First-principles data

| crystal | symmetry | case | functional | remark | computed band gap [eV] | experiment |
|---|---|---|---|---|---|---|
| monoclinic Sr2PbS4 | P2_1/m | in the unit cell of Sr2GeS4 | HSE06 | - | 2.0 | - |
| orthorhombic CoRhAs | Pnma | - | r2SCAN | - | 0.0 | - |
| cubic Mg3TiCo2 | Fd-3m | - | r2SCAN | - | 0.0 | - |
| monoclinic Rb2LaPrO4 | P2/m | - | r2SCAN | 4f levels left out | 3.7 | - |
| hexagonal Ti6AgGa | P-6m2 | - | LDA | - | 0.0 | - |
| trigonal GaGe2SbSe5 | P3m1 | - | HSE06 | - | 0.0 | - |
| Na3Gd(BO3)2 | P21/c | - | r2SCAN | - | 4.5 | - |
| orthorhombic CdIn2GeN4 | Pmn2_1 | - | HSE06 | - | 1.4 | - |
| trigonal MgZn2Se3 | P31m | - | PBEsol | - | 1.5 | - |
| cubic ScAlO3 | Pm-3m | - | HSE06 | - | 2.8 | - |
| trigonal SiP | P-3m1 | (0001) plane strained biaxially by -1% | rev-vdW-DF2 | - | 0.3 | unstrained SiP (Cmc21): band gap 1.71 eV |
| tetragonal NaFeAs | P4/nmm | - | r2SCAN | - | 0.5 | - |
| monoclinic C10H24P2O4 | C2/m | at 2 gigapascals | LDA | - | 3.2 | - |
| cubic VFeCoGa | F-43m | - | r2SCAN | - | 0.0 | - |
| Ag2ZnSiO4 | Pc | - | an optimally tuned hybrid with spin-orbit coupling | - | 3.8 | - |
| orthorhombic Hf2NiZn3 | Pmm2 | - | r2SCAN | - | 0.0 | - |
| delta-GaSe | - | +1% strain applied along the [11-20] axis | HSE06+D3(BJ) | - | 1.8 | GaSe (P63mc): band gap 2.3 eV (film, 3 layers, 77 K, scanning tunnelling spectroscopy) |
| Ta2Se | P4/nmm | - | HSE12+SOC | - | 0.0 | band gap 0 eV (a metal, no gap) |
| monoclinic CH3Cl | P2_1/c | at 2 gigapascals | HSE06+D3(BJ) | - | 7.0 | - |
| trigonal SrMgIn2Zn2 | P-3m1 | in the unit cell of SrMgAg2Zn2 | AM05 | - | 0.0 | - |
| BaCaRh4In2 | P2/m | +1.2% biaxial strain in the (001) plane | r2SCAN | - | 0.0 | - |
| rhombohedral Ti3N2 | R-3c | in the unit cell of Zr3N2 | r2SCAN+D3(BJ) | - | 0.0 | - |
| orthorhombic EuSeO4 | Cmcm | - | HSE06 | - | 1.6 | - |
| monoclinic La2Mg3Ni2Zn | Cm | - | r2SCAN | - | 0.0 | - |